Simulation summary

With r2SCAN+rVV10, we obtain for 6R-PbI2 (space group R-3m) an E_above_hull of 0.0 meV atom⁻¹, an atomization energy per atom of 2.73 eV per atom, a mass density of 5.99 g/cm^3 and a formation energy E_f calculated with spin–orbit coupling (SOC) of -0.644 eV per atom. In the lab, PbI2 (C6 type, P-3m1) shows a density of 6.06 g/cm³. In the lab, PbI2 (CdI2 type, P-3m1) shows a formation enthalpy of -41.85 kcal/mol (298 K). In the lab, PbI2 (P-3m1) shows a cohesive energy of 2.019 eV per atom.

With r2SCAN+U, we obtain for Ag₂VF₆ (space group P4₂/mnm) an E_above_hull of 8 meV atom⁻¹ and a mass density of 4.65 g/cm^3.

With r²SCAN, we obtain for K3IrH6 (space group Fm-3m) an E_above_hull of 0.0 meV atom⁻¹, an atomization energy per atom of 2.84 eV per atom, a mass density of 3.62 g/cm^3 and a formation energy E_f calculated with spin–orbit coupling (SOC) of -0.466 eV per atom.

With r2SCAN+rVV10, we obtain for Fr₃GeS₃ (space group C2/m) an E_above_hull of 0.0 meV atom⁻¹, a mass density of 5.48 g/cm^3 and a formation energy E_f calculated with spin–orbit coupling (SOC) of -1.195 eV per atom.

Calculations on Sr₂BiCmO₆ (space group P2₁/c) with r²SCAN yield an E_above_hull of 0.0 meV atom⁻¹, an atomization energy per atom of 5.23 eV per atom, a mass density of 7.83 g/cm^3, a net magnetisation of 0.00 μB per formula unit and a formation energy E_f calculated with spin–orbit coupling (SOC) of -2.515 eV per atom.

With r²SCAN, we obtain for Pu2O3 (space group P-3m1) an E_above_hull of 54 meV atom⁻¹, an atomization energy per atom of 6.38 eV per atom, a mass density of 11.94 g/cm^3 and a formation energy E_f calculated with spin–orbit coupling (SOC) of -3.352 eV per atom. In the lab, it shows a density of 11.47 g/cm³ (β, theoretical (X-ray) density) and a formation enthalpy of -1656 kJ/mol (298 K, assessed from high-temperature oxygen equilibrium measurements).

Calculations on scandium tellurite (Sc₂(TeO₃)₃) (space group Pnma) with r²SCAN yield an E_above_hull of 0.0 meV atom⁻¹, an atomization energy per atom of 4.98 eV per atom, a mass density of 5.18 g/cm^3 and a formation energy E_f calculated with spin–orbit coupling (SOC) of -2.080 eV per atom.

With r2SCAN+U, we obtain for Rb₃MnF₇ (space group P4/mbm) an E_above_hull of 0.0 meV atom⁻¹ and a mass density of 3.93 g/cm^3.